{"compound": "Ti₃B₂N₂", "space_group": "No. 166", "method": "r²SCAN", "volume [Å³ per atom]": 9.1}
{"compound": "Mo₄NiH₅", "space_group": "No. 87", "method": "r²SCAN", "density [g/cm³]": 8.97, "energy above competing phases [meV/atom]": 64, "cohesive energy [eV/atom]": 3.83, "states at Fermi level [per eV per atom]": 0.47}
{"compound": "LiSr₂Fe₂N₃", "space_group": "No. 15", "method": "r²SCAN", "magnetic moment [μB per atom]": 0.00}
{"compound": "ZrFeRu₄Ge₂", "space_group": "No. 141", "method": "r²SCAN+rVV10", "formation energy [eV per atom]": -0.46}
{"compound": "Mg₃MoO₆", "space_group": "No. 146", "method": "BEEF-vdW", "formation energy [eV per atom]": -2.44}
{"compound": "Rb₂AgRhI₆", "space_group": "No. 164", "method": "r²SCAN+rVV10", "volume [Å³ per atom]": 37.9}
{"compound": "PbY₂Br₄Cl₄", "space_group": "No. 12", "method": "r²SCAN+rVV10", "static dielectric constant": 8.8}
{"compound": "ordered Mg₀.₅Cd₀.₅Te", "space_group": "No. 156", "method": "HSE06@PBE", "calculated smallest direct gap [eV]": 2.111}
{"compound": "WTeO₆", "space_group": "No. 14", "method": "r²SCAN", "magnetic moment [μB per atom]": 0.00}
{"compound": "CaGdAgF6", "space_group": "P-6", "method": "r²SCAN", "density [g/cm³]": 6.01, "energy above competing phases [meV/atom]": -7, "cohesive energy [eV/atom]": 5.23}
{"compound": "ordered Sc₀.₅In₀.₅N", "space_group": "No. 156", "system": "under biaxial strain of -1.5% in the (0001) plane", "method": "GGA-PBE", "volume [Å³ per atom]": 15.2}
{"compound": "LaPdP", "space_group": "No. 194", "method": "r²SCAN", "formation energy [eV per atom]": -1.44}
{"compound": "Sn₄Bi₃", "space_group": "No. 166", "method": "r²SCAN+rVV10", "density [g/cm³]": 8.51, "energy above competing phases [meV/atom]": 79, "cohesive energy [eV/atom]": 2.99, "states at Fermi level [per eV per atom]": 0.44}
{"compound": "ordered Zr₀.₇₅Hf₀.₂₅", "space_group": "No. 221", "method": "GGA-PBEsol", "lowest optical phonon at the zone centre (negative if imaginary) [cm⁻¹]": 100.6, "electrons' mean free path at 300 K [nm]": 2.022}
{"compound": "Rb₂NaCuCl₄", "space_group": "No. 70", "method": "GGA-PBE", "calculated band gap [eV]": 1.98}
{"compound": "SnGe₄SeTe₄", "space_group": "No. 160", "method": "rVV10", "volume [Å³ per atom]": 29.3}
{"compound": "LaZnGeI", "space_group": "No. 164", "method": "r²SCAN+D4", "remark": "without LO-TO splitting", "highest zone-center phonon [cm⁻¹]": 203}
{"compound": "Zr₅NiIn₂", "space_group": "No. 140", "method": "r²SCAN+rVV10", "remark": "the magnetic order is undecided", "magnetic moment [μB per atom]": 0.00}
{"compound": "In2SeS", "space_group": "P3m1", "system": "sheet, 2 layers", "method": "PET-MAD-S 1.6+D3(BJ) (machine-learned potential)", "cleavage energy [J/m²]": 0.31}
{"compound": "rock salt TiC", "method": "GGA-PBE", "volume [Å³ per atom]": 10.2, "experimental value": "volume 10.13 Å³/atom (diffraction)"}
{"compound": "SnSi3", "space_group": "P-4m2", "method": "GFN1-xTB (tight binding)", "volume [Å³ per atom]": 24.1}
{"compound": "MoCu", "space_group": "No. 123", "method": "GGA-PBEsol", "density of states within about 0.2 eV of the Fermi level [states/eV per atom]": 0.690, "mean Fermi velocity [10⁵ m/s]": 5.722, "Drude plasma energy (mean over directions) [eV]": 7.631, "Drude plasma energy (in the basal plane) [eV]": 8.734, "Drude plasma energy (along c) [eV]": 4.705, "resistivity times mean free path, ρλ (mean over directions) [10⁻¹⁶ Ω m²]": 5.937}
{"compound": "cuprite Cu₂O", "system": "pressurized to 10 GPa", "method": "GW (G0W0@PBE)", "calculated smallest direct gap [eV]": 0.908, "experimental value": "Cu2O (Pn-3m) at ambient pressure: band gap 2.2 eV (direct)"}
{"compound": "CoNiAl₂", "space_group": "No. 123", "method": "r²SCAN", "density of states within about 0.4 eV of the Fermi level [states/eV per atom]": 0.283, "spin polarisation near the Fermi level [%]": 19.40, "largest spin moment on one atom [μB]": 0.973}